Calculated properties

| crystal | symmetry | case | method | result | measured |
|---|---|---|---|---|---|
| RaBaCu4As4 | P4mm | - | DFT-r2SCAN | solar absorptivity of a planar surface 51 %; plasmonic quality factor −ε1/ε2 at 555 nm 0.00; 555 nm reflectivity 30 %; T_vis (daylight, 10 nm thick film) 56 %; polarization-dependent reflectance difference (555 nm) 3 points | - |
| GaBPSb | P3m1 | +1% biaxial strain in the (0001) plane | B3PW91 | calculated min. direct gap 1.867 eV | - |
| VOF2·H2O | Pc | - | r²SCAN+rVV10 | largest atom-resolved magnetic moment 0.71 Bohr magnetons; Js 0.00 T; energetic preference for ferromagnetism over the lowest-lying alternative ordering -5 meV per magnetic atom | - |
| Cs2ZrO3 | Cmcm | - | DFT-r2SCAN | calculated bandgap energy 4.44 eV | - |
| Mg8PbGe3 | Pm-3m | - | DFT-PBEsol | formation enthalpy -0.22 eV per atom | - |
| cubic NaO4Cl | - | - | HSE06@PBE | calculated bandgap energy 6.35 eV | - |
| Ta4CoP | P4/mcc | - | DFT-r2SCAN | cell volume per atom 15.4 Å3/atom | - |
| Sc3Ru2C3 | Cmcm | - | DFT-r2SCAN | calculated density 6.05 g cm⁻³; decomposition energy (negative if stable) 308 meV per atom; cohesion energy 6.19 eV per atom; Fermi-level density of states 0.35 per eV per atom | - |
| NiRuP | Pnma | - | DFT-r2SCAN | calculated density 9.05 g cm⁻³; cohesion energy 5.30 eV per atom; Fermi-level density of states 0.82 per eV per atom | - |
| SnO, doped with 10^18.75 cm⁻³ Tl, grown at 300 °C with anion share 1 | - | - | HSE (33% exact exchange) defect energies in mass action | log10 of the hole concentration in cm⁻³ 18.63; log10 of the compensating charge density in cm⁻³ 12.2; log10 dopant solubility [cm^-3] 17.73; solute supersaturation Δμ 0.173 eV | - |
| rock-salt TlCl | Fm-3m | - | r²SCAN+SOC | calculated bandgap energy 2.36 eV | TlCl (cubic, Pm-3m): band gap 3.2 eV |
| K2Na(SCN)3 | R3 | - | DFT-r2SCAN | net spin moment 0.00 Bohr magnetons per atom | - |
| LiMgNi6C2 | Fm-3m | - | DFT-PBE | net spin moment 0.17 Bohr magnetons per atom | - |
| PtGeSe | Pca2_1 | - | r²SCAN+rVV10 | formation enthalpy -0.62 eV per atom | - |
| Ca2(O2)F2 | P-3m1 | gap: HSE06, wavelength: 589, thickness: 500 | r²SCAN with independent particles and HSE06's gap, where absorption reaches 1 per μm | E(α = 1 μm⁻¹) 5.56 eV | - |
| Li2EuGeS4 | I-42m | - | DFT-r2SCAN | calculated density 3.70 g cm⁻³; decomposition energy (negative if stable) -22 meV per atom; cohesion energy 4.04 eV per atom | density 3.694 g/cm³ (tetragonal, 173 K, calculated from X-ray cell) |
| Ba3W2O9 | Cm | - | DFT-r2SCAN | calculated density 7.68 g cm⁻³; cohesion energy 6.32 eV per atom | - |
| LiOsO2(OH)2 | Fdd2 | - | DFT-r2SCAN | net spin moment 0.00 Bohr magnetons per atom | - |
| Mo2IrCu | Pmm2 | - | PET-OMat-S (machine-learned potential) | cell volume per atom 14.5 Å3/atom | - |
| ZnIn2Te4 | Fd-3m | - | HSE06+D3 | cell volume per atom 29.7 Å3/atom | - |
| CsTi2OTe2 | P4/mmm | - | r²SCAN+rVV10 | net spin moment 0.00 Bohr magnetons per atom | - |
| BiSbTe3 | R3m | sheet, 3 layers | PBE+D3(BJ) | energy of cleavage 0.47 J/m^2 | - |
| Nb9O18I10 | P-1 | - | r²SCAN+rVV10 | formation enthalpy -2.15 eV per atom | - |
| CsIrSe2 | R-3m | - | DFT-r2SCAN | cell volume per atom 25.5 Å3/atom | - |
| KCaIrH6 | F-43m | - | DFT-HSE06 | calculated Eg (direct) 4.59 eV | - |
| AlVO4 | P2_1/c | - | DFT-r2SCAN | calculated density 2.37 g cm⁻³; decomposition energy (negative if stable) 36 meV per atom; cohesion energy 6.09 eV per atom | - |
| ZnTe | - | - | DFT-HSE06 | formation enthalpy -0.62 eV per atom | formation enthalpy -119.2 kJ/mol (experimental value from handbooks) |
| Pt2PbBi | P-6m2 | - | isotropic Eliashberg theory in r²SCAN | isotropic Eliashberg Tc (r2SCAN) 0.6 K | - |
| LiTlO2 | P3m1 | - | DFT-HSE06 | calculated bandgap energy 2.12 eV | - |
| ThCoH4 | P2_1/m | - | PBEsol+DMFT at 600 K with a fixed double counting, paramagnetic | Eg (DMFT, paramagnetic) 0.0 eV; effective mass enhancement from dynamical mean-field theory 1.4; Sommerfeld coefficient γ per formula unit from DMFT 6.9 mJ/(mol K²); largest instantaneous local magnetic moment along one axis from DMFT 1.39 Bohr magnetons; largest screened local moment along one axis from paramagnetic DMFT 0.3 Bohr magnetons | - |
| D022 ZrAl3 | I4/mmm | - | phonons alone in PBEsol, at 300 K | electron mean free path λ (300 K) 14.5 nm | - |
| NbW2 | P-3m1 | - | DFT-PBEsol | resistivity ρ at 300 K 3.6 μΩ·cm | - |